DFT results

[r²SCAN+rVV10] KAg₃Br₆ (space group #65): energy of formation = -0.65 eV/atom
[SCAN] B1 strontium telluride: bulk modulus = 37 GPa; vs observed: bulk modulus 39.5 GPa (powder)
[r2SCAN] m-zirconium oxide, zirconium-site titanium neighboring zirconium-site calcium (remark: the host may rearrange around Ca_Zr–Ti_Zr(+1); a lower state of Ca_Zr–Ti_Zr(+1) may be missing; the host may rearrange around Ca_Zr–Ti_Zr(0)): transition level above valence band (+1/0) = 0.14 eV
[r2SCAN] CaLuAgTe₃ (space group #160): energy of formation = -1.28 eV/atom
[r2SCAN] YSc₂MgGa₄ (space group #166): mean Bader charge (Y) = 1.45 e, mean Bader charge (Sc) = 1.40 e, mean Bader charge (Mg) = 1.54 e, mean Bader charge (Ga) = -1.45 e
[r²SCAN+rVV10] NaTlB₂Br₈ (space group #148): energy above hull = 5 meV/atom, cohesive energy = 3.16 eV/atom, density = 4.50 g/cm³, formation energy with spin-orbit coupling = -0.815 eV/atom
[r2SCAN] Hf₂RuSi₂ (space group #127) (remark: metallic, and in good metals electrons carry most of the heat): bulk over shear modulus = 1.91, longitudinal sound speed = 5.52 km/s, transverse sound speed = 3.06 km/s, mean sound speed = 3.41 km/s, Debye temperature = 402 K, minimum lattice thermal conductivity = 1.0 W/(m K)
[r2SCAN] Na₂Ba₆Ru₂V₂O₁₇ (space group #194): quadrupole coupling size (Ru) = 15.5 MHz, highest NQR line (Ru) = 4.65 MHz, field gradient Vzz (V) = -1.79 ×10²¹ V/m², field gradient's asymmetry (V) = 0.00, quadrupole coupling size (V) = 2.25 MHz, highest NQR line (V) = 0.482 MHz